Calculated properties

- Ac3ZnFe2O9 (space group P-3m1): HSE06 maximum absolute site-projected moment within Fe spheres 3.77 μ_B
- Na2Ni2TeO6 (space group C2/m): HSE06 maximum absolute site-projected moment within Ni spheres 1.70 μ_B
- monoclinic chromium triiodide (space group C2/m): HSE06 maximum absolute site-projected moment within Cr spheres 3.18 μ_B [experimental value: CrI3 (R-3): ordered moment 3 μB (for Cr, 4 K, neutron powder diffraction)]
- cubic HfFeSr2O6 (space group Fm-3m): HSE06 maximum absolute site-projected moment within Fe spheres 3.57 μ_B
- kröhnkite-type Na2Mn(SO4)2·2H2O: HSE06 maximum absolute site-projected moment within Mn spheres 4.28 μ_B
- Ba3Mn2RuO9 (space group R3m): HSE06 maximum absolute site-projected moment within Mn spheres 2.59 μ_B, maximum absolute site-projected moment within Ru spheres 1.13 μ_B, maximum absolute site-projected moment within O spheres 0.10 μ_B
- Sr6Ca2CuCo7O24 (space group P1): HSE06 maximum absolute site-projected moment within Co spheres 2.76 μ_B, maximum absolute site-projected moment within Cu spheres 0.93 μ_B, maximum absolute site-projected moment within O spheres 0.20 μ_B
- tetragonal Cu2Tl2KF7 (space group I4/mmm): HSE06 maximum absolute site-projected moment within Cu spheres 0.83 μ_B
- orthorhombic CrIn2KF6 (space group Pnnm): HSE06 maximum absolute site-projected moment within Cr spheres 2.44 μ_B
- monoclinic PdMn2O6 (space group C2/m): HSE06 maximum absolute site-projected moment within Mn spheres 2.71 μ_B
- monoclinic MnRbHP3O10 (space group C2/c): HSE06 maximum absolute site-projected moment within Mn spheres 3.35 μ_B
- tetragonal FeTl2F5 (space group P4/mmm): HSE06 maximum absolute site-projected moment within Fe spheres 4.08 μ_B, maximum absolute site-projected moment within F spheres 0.10 μ_B
- tetragonal Re2K3NCl10 (space group I4/mmm): HSE06 maximum absolute site-projected moment within Re spheres 0.84 μ_B, maximum absolute site-projected moment within N spheres 0.36 μ_B
- monoclinic VNpTlO6 (space group C2): HSE06 maximum absolute site-projected moment within Np spheres 0.81 μ_B
- orthorhombic ZnFeO4B (space group Pmc2_1): HSE06 maximum absolute site-projected moment within Fe spheres 3.98 μ_B
- beta-TiCl3 (space group P63/mcm): HSE06 maximum absolute site-projected moment within Ti spheres 0.72 μ_B